Fe3O4 (Pbcm, 28 atoms per cell, 293 K, diffraction) | experimental | volume of the unit cell 249.7 Å³, or 8.92 Å³ per atom
SrAl4 (I4/mmm, Z = 2, single crystal, 293 K, single-crystal X-ray diffraction) | experimental | volume of the unit cell 227.3 Å³, or 22.73 Å³ per atom
Tl (P63/mmc, 2 atoms per cell, 297 K, diffraction) | experimental | volume of the unit cell 57.15 Å³, or 28.57 Å³ per atom
WB (tetragonal, I41/amd, 16 atoms per cell) | experimental | volume of the unit cell 163.7 Å³, or 10.23 Å³ per atom
PtC6O8N6H20 (P-1, Z = 1, 100 K, diffraction) | experimental | volume of the unit cell 384.4 Å³, or 9.38 Å³ per atom
SrP2Pd2 (I4/mmm, 10 atoms per cell, diffraction) | experimental | volume of the unit cell 174.8 Å³, or 17.48 Å³ per atom
LiAl2Pt (Fm-3m, 16 atoms per cell, diffraction) | experimental | volume of the unit cell 215 Å³, or 13.44 Å³ per atom
Ge3N4 (Fd-3m, Z = 8, powder, X-ray diffraction) | experimental | volume of the unit cell 553.9 Å³, or 9.89 Å³ per atom
C12H8FeN10 (C2/m, Z = 2, 293 K, diffraction) | experimental | volume of the unit cell 775.9 Å³, or 12.51 Å³ per atom
C2H9B5N (C2/c, Z = 8, 95 K, diffraction) | experimental | volume of the unit cell 1210 Å³, or 8.90 Å³ per atom
In2Bi4Pb4S13 (Pbam, Z = 4, diffraction) | experimental | volume of the unit cell 2263 Å³, or 24.60 Å³ per atom
KBe2BO3F2 (R-3c, hexagonal axes, 54 atoms per cell, 291 K, diffraction) | experimental | volume of the unit cell 634.3 Å³, or 11.75 Å³ per atom
HfNi (Cmcm, Z = 4, cell quoted from ICSD entry 638689) | experimental | volume of the unit cell 130.3 Å³, or 16.28 Å³ per atom
NaCaAlF6 (P321, Z = 3, diffraction) | experimental | volume of the unit cell 349.7 Å³, or 12.95 Å³ per atom
FeTe2 (Pa-3, Z = 4) | experimental | volume of the unit cell 249.3 Å³, or 20.77 Å³ per atom
Fe3N (ε, P6322, Z = 2) | experimental | volume of the unit cell 83.37 Å³, or 10.42 Å³ per atom
HfMn2 (P63/mmc, Z = 4, diffraction) | experimental | volume of the unit cell 177.5 Å³, or 14.79 Å³ per atom
Li2FeSiO4 (Pmn21, Z = 2, diffraction) | experimental | volume of the unit cell 167 Å³, or 10.44 Å³ per atom
LuAsO4 (I41/amd, Z = 4, diffraction) | experimental | volume of the unit cell 300.8 Å³, or 12.53 Å³ per atom
Ni8Bi8SI (P4, Z = 1, 293 K, diffraction) | experimental | volume of the unit cell 400.9 Å³, or 22.27 Å³ per atom
PrRu4As12 (Im-3, 34 atoms per cell, X-ray diffraction) | experimental | volume of the unit cell 613.3 Å³, or 18.04 Å³ per atom
Cs3AlGe2O7 (C2/c, Z = 4, diffraction) | experimental | volume of the unit cell 1012 Å³, or 19.47 Å³ per atom